Crystal, Symmetry, Case, Theory, Remark, Result, experimental value
Sr2CaSn5 (001), Cmcm, "terminated by a half-occupied layer of Sn, with 2 Sr beneath", r²SCAN, -, workfunction 3.0 eV, -
IrSc/amorphous Al2O3 interface, -, -, r2SCAN with HSE06 band edges, a learned potential made the glass; doubtful, p-type SBH 4.754 eV, -
SrNiNpS3, Cmcm, -, r²SCAN, -, magnetization M 0.5 μ_B/atom, -
Ta8Ru, I4/mmm, -, r²SCAN, -, volume 17 Å³ per atom, -
C6H2I2N2O, P212121, -, r2SCAN+D3(BJ), -, ρ 2.953 g/cm3; average nearest-neighbour interatomic distance 1.374 angstrom; mean radius of the first coordination shell around the iodine site 2.076 angstrom, -
Co3Ga, Immm, -, r²SCAN, -, bare intraband plasma frequency ħω_p 6.63 eV; minimum unscreened plasma energy over polarizations 6.32 eV; energy of the lowest plasmon mode 16.56 eV; localized surface plasmon resonance quality factor −ε1/ε2 at 633 nm 0.45; solar absorptance of an opaque sample 34 %; visible transmittance T_vis at a film thickness of 10 nm 32 %, -
Hf3Zr2VN6, P3m1, +2% biaxial strain in the (0001) plane, HISS, -, "near-Fermi-level density of states (DOS, window half-width ≈ 0.4 eV) 0.256 states/eV per atom; E_strained − E_unstrained 17.72 meV atom⁻¹; mean in-plane stress (negative in compression) 12.08 GPa", -
Ca2LaTaO6, R-3, on the lattice of Sr2LaTaO6, r²SCAN, -, lowest zone-center optical phonon frequency (negative if imaginary) 116.8 cm⁻¹; mean electronic dielectric constant ε∞ 4.029; static refractive index n(0) averaged over directions 2.007; extraordinary minus ordinary refractive index -0.008, -
K2MgFeCl6, C2/m, -, r2SCAN+U shifted to the HSE06 gap, -, "n at 589 nm along the indicatrix axis 56° from the crystallographic c axis 1.73; refractive index nb at 589 nm 1.74; n (λ = 589 nm, E at 12° to a) 1.75", -
Nb2WSi6, C222, -, r²SCAN, -, heat of formation -0.4 eV/atom, -
HgZn2Te3, C2221, -, r²SCAN, without LO-TO splitting, ω_max(Γ) 183 cm⁻¹, -
LiTlSSe, I212121, -, GW (G0W0@HSE06), -, calculated Eg^dir 2.312 eV, -
InB3N4, Cm, -, PBEsol, -, lowest zone-center optical phonon frequency (negative if imaginary) 156.4 cm⁻¹, -
Ru2Rh, C2/m, -, r²SCAN, -, density of states at the Fermi level 0.93 per eV per atom, -
CaY3Al2, Pmma, -, r²SCAN, -, heat of formation -0.3 eV/atom, -
CuFeS2, I-4, -, PBEsol, -, volume 17 Å³ per atom, CuFeS2 (I-42d): volume 18.22 Å³/atom (diffraction)
La2RhSn4, Amm2, -, r²SCAN, "metallic, and in good metals electrons carry most of the heat", bulk/shear modulus ratio 1.98; speed of sound (longitudinal) 3.86 km s⁻¹; shear-wave speed cs 2.12 km s⁻¹; vm 2.37 km s⁻¹; θD 234 K; minimum lattice thermal conductivity 0.50 W/mK, -
UMn2Al10, Cmcm, -, r²SCAN, -, magnetization M 0.0 μ_B/atom, -
I4/m Ba2CaWO6(112) on R-3m Ba2NF(10-14), -, -, r2SCAN+rVV10 with HSE06 band edges, -, valence-band offset (Ba2CaWO6 minus Ba2NF) -2.39 eV; conduction-band offset (Ba2CaWO6 minus Ba2NF) 0.02 eV, -
312 MAX phase Ti3GeC2, -, -, r2SCAN+rVV10, -, magnetization M 0.0 μ_B/atom, -
cubic CaIn2S4, -, -, LDA, doubtful: it includes the strain energy of another functional's geometry, heat of formation -1.1 eV/atom, -
P-6m2 ZrTe(10-11) on Pnma LaYO3(110), -, -, r2SCAN+rVV10, -, minimum atom–atom distance between film and substrate 1.99 angstrom; interfacial dipole 2.18 eV, -
Rh2CdIn, Fm-3m, -, r²SCAN, -, ε′(633 nm) -3.7; imaginary part of the dielectric function at 633 nm 20, -
ScTaAl2, Pmmm, -, r²SCAN, -, average interband contribution to Im(ε) in the 800–2500 nm range 33, -